First-principles data

Crystal  Space group  Case  Method  Result  measured
half-Heusler MgAuSn  F-43m  -  PBEsol, harmonic  top of the phonon spectrum by PBEsol 223 cm⁻¹; most imaginary phonon (negative, or 0 if there is none) by PBEsol 0 cm⁻¹; lowest optical phonon at Γ (negative if imaginary) by PBEsol 132 cm⁻¹; harmonic heat capacity at 298 K by PBEsol 71.7 J/(mol K); mean frequency of Sn's vibrations by PBEsol 117 cm⁻¹; root-mean-square displacement of Sn along one axis at 298 K by PBEsol 0.093 Å  -
cubic Mg₂Ge  -  -  DFT-PBEsol  mean linear thermal expansion coefficient at 300 K 15.35 10⁻⁶/K; mean Grüneisen parameter at 300 K 1.372; heat capacity at constant pressure at 300 K 70.65 J/(mol K); entropy at 298.15 K 89.04 J/(mol K)  linear thermal expansion coefficient 15 10⁻⁶/K (300 K, quoted from Chung et al.), Grüneisen parameter 1.38 (high-temperature value, thermal expansion), heat capacity 69.62 J/(mol K) (300 K), standard entropy 86.7 J/(mol K) (298 K)
Li₂MgF₄  C2/m  -  a learned potential, harmonic, on a structure that the potential relaxed and DFT didn't  ratio of the lowest phonon gap's upper edge to its lower (1 if there is no gap) by a learned potential 1; zero-point energy by a learned potential 64.3 meV per atom; vibrational entropy at 298 K by a learned potential 128.8 J/(mol K)  -
Ir₃Pd  Pm3̄m  -  PET-OMAD-S (machine-learned potential)  mean linear thermal expansion coefficient at 300 K 9.295 10⁻⁶/K; mean Grüneisen parameter at 300 K 3.262; heat capacity at constant pressure at 300 K 98.28 J/(mol K); entropy at 298.15 K 143.08 J/(mol K)  -
LiAlO₂  R3̄m  element: Li  PET-MAD, harmonic (on a structure that the potential relaxed and DFT didn't)  ratio of the lowest phonon gap's upper edge to its lower (1 if there is no gap) by a learned potential 1; zero-point energy by a learned potential 85.3 meV per atom; vibrational entropy at 298 K by a learned potential 45.6 J/(mol K); harmonic heat capacity at 298 K by a learned potential 67.2 J/(mol K); mean frequency of Li's vibrations by a learned potential 378 cm⁻¹; root-mean-square displacement of Li along one axis at 298 K by a learned potential 0.105 Å  LiAlO2 (phase not stated): standard entropy 53.3 J/(mol K) (298 K), heat capacity 67.8 J/(mol K) (298 K)
Cu₂Ge₃As₄  I4̄m2  -  a learned potential, quasi-harmonic to first order, at constant pressure, on a structure that the potential relaxed and DFT didn't  heat capacity at constant pressure at 300 K by a learned potential 210.6 J/(mol K)  -
CsZnAs  P6₃/mmc  element: Cs  PBEsol, harmonic, at constant volume  harmonic heat capacity at 298 K by PBEsol 72.6 J/(mol K)  -
MgIrH₃  Cmcm  element: H  PET-OMat, harmonic (on a structure that the potential relaxed and DFT didn't)  ratio of the lowest phonon gap's upper edge to its lower (1 if there is no gap) by a learned potential 1.5; zero-point energy by a learned potential 135.8 meV per atom; vibrational entropy at 298 K by a learned potential 75.5 J/(mol K); harmonic heat capacity at 298 K by a learned potential 65.5 J/(mol K); mean frequency of H's vibrations by a learned potential 1099 cm⁻¹  -
SmSbTe  I4/mmm  -  PBEsol, harmonic  ratio of the lowest phonon gap's upper edge to its lower (1 if there is no gap) by PBEsol 1; zero-point energy by PBEsol 19.4 meV per atom; vibrational entropy at 298 K by PBEsol 130.5 J/(mol K); harmonic heat capacity at 298 K by PBEsol 73.2 J/(mol K)  -
KIrTe2  P-3m1  element: Te  r2SCAN+rVV10, harmonic, at constant volume  harmonic heat capacity at 298 K by r2SCAN 96.4 J/(mol K)  -
perovskite-type YRh₃B  -  -  DFT-PBEsol  lowest optical phonon at the zone centre (negative if imaginary) 115.3 cm⁻¹; mean linear thermal expansion coefficient at 300 K 7.448 10⁻⁶/K; mean Grüneisen parameter at 300 K 1.770; heat capacity at constant pressure at 300 K 111.50 J/(mol K); entropy at 298.15 K 144.10 J/(mol K)  -
Au  Fm-3m  -  DFT-PBE  mean linear thermal expansion coefficient at 300 K 18.57 10⁻⁶/K; mean Grüneisen parameter at 300 K 3.406; heat capacity at constant pressure at 300 K 26.20 J/(mol K); entropy at 298.15 K 51.00 J/(mol K)  linear thermal expansion coefficient 14.2 10⁻⁶/K (annealed), Grüneisen parameter 2.97, heat capacity 25.8 J/(mol K) (fcc, 291 K), standard entropy 47.4 J/(mol K) (fcc, 298.15 K)